Computed values

crystal & space group & system & method & volume [Å³/atom] & experiment \\
\hline
tetragonal HfBa3S5 & P4/mmm & - & r²SCAN+rVV10 & 29.1 & - \\
hexagonal AuNa9 & P63/m & nonmagnetic calculation & r2SCAN & 34.1 & - \\
ZrTe & P-6m2 & -1.2% uniaxial strain along [0001] & r²SCAN+SOC & 24.2 & unstrained ZrTe (P-6m2): volume 23.68 Å³/atom (diffraction) \\
orthorhombic PtYSb & Pnma & - & r2SCAN & 21.9 & PtYSb (F-43m): volume 23.05 Å³/atom (diffraction) \\